H₃Tb (space group No. 223) was studied in r²SCAN, where its volume per atom equals 8.9 Å³/atom.

Within PET-MAD-S 1.6 (machine-learned potential), PbPo (space group F-43m) is found to have a volume per atom of 50.0 Å³/atom. In experiments on PbPo (Fm-3m), the volume is 35.77 Å³/atom (diffraction).

Within r2SCAN+rVV10, C₁₀H₉N₃OS (space group No. 2) is found to have a volume per atom of 10.1 Å³/atom. In the lab, it shows a volume of 10.74 Å³/atom (293 K, diffraction).

Al₅AuMoTa (space group No. 25) (ε_biax = +1% in the (100) plane) was studied in PBEsol, where its volume per atom equals 15.6 Å³/atom.

GeO₁₂Sr₄Ti₃ (space group No. 83) was studied in HSEsol, where its volume per atom equals 11.3 Å³/atom.

dwornikite (NiSO₄·H₂O) was studied in PBE, where its volume per atom equals 9.9 Å³/atom. Experiment gives NiSO4·H2O (C2/c) a volume of 9.50 Å³/atom (diffraction).

GeN₂Sc₃ (space group No. 194) was studied in r2SCAN+rVV10, where its volume per atom equals 13.9 Å³/atom.

Ce₂CuO₄ (space group No. 64) was studied in MACE-MPA-0 (machine-learned potential), where its volume per atom equals 13.7 Å³/atom.

C₁₀H₆N₈ (space group No. 14) was studied in r2SCAN+rVV10, where its volume per atom equals 9.8 Å³/atom. In experiments on it, the volume is 10.63 Å³/atom (173 K, diffraction).

As₅BGa₄ (space group No. 160) (+0.5% axial strain in the [112̄0] direction) was studied in MACE-MPA-0 (machine-learned potential), where its volume per atom equals 21.8 Å³/atom.

Within r²SCAN, AgPd₈Sn₂ (space group No. 71) is found to have a volume per atom of 16.6 Å³/atom.

Au₂NiSn₄ (space group No. 12) was studied in r²SCAN, where its volume per atom equals 21.8 Å³/atom.

chalcopyrite N₂SnZn (space group No. 122) (under 7.5 GPa pressure) was studied in ωB97X, where its volume per atom equals 13.0 Å³/atom.

Within r2SCAN+rVV10, C₆H₁₃N₃O₁₁P₂Zn₂ (space group No. 2) is found to have a volume per atom of 9.5 Å³/atom. When C6H13N3O11P2Zn2 (P-1) is measured, the volume is 9.92 Å³/atom (293 K, diffraction).

Within HSE06, AuIn₂Pd (space group No. 123) (under 5 GPa pressure) is found to have a volume per atom of 17.9 Å³/atom.

Within r2SCAN+rVV10, HgI₆Nb (space group No. 12) is found to have a volume per atom of 38.3 Å³/atom.

Within r²SCAN, HfS₅SnSr (space group No. 14) is found to have a volume per atom of 28.1 Å³/atom.

C₂Cl₄N₃P (space group No. 63) (ε_biax = -1.5% in the (010) plane) was studied in LDA, where its volume per atom equals 17.4 Å³/atom.

Mn₄N₃ (space group No. 65) was studied in r²SCAN, where its volume per atom equals 10.1 Å³/atom.

Within r²SCAN, CeCuGe (space group No. 194) is found to have a volume per atom of 21.2 Å³/atom. As measured, it has a volume of 20.97 Å³/atom (diffraction).

Ba4SrAu5 (space group P4/mmm) was studied in r²SCAN, where its volume per atom equals 30.8 Å³/atom.

CdSnSTe (space group I-4m2) was studied in r²SCAN, where its volume per atom equals 26.3 Å³/atom.

Within r²SCAN, AlNbV (space group No. 74) is found to have a volume per atom of 15.7 Å³/atom.

Within r2SCAN+rVV10, MnSbSe₃Tl (space group No. 11) is found to have a volume per atom of 28.6 Å³/atom.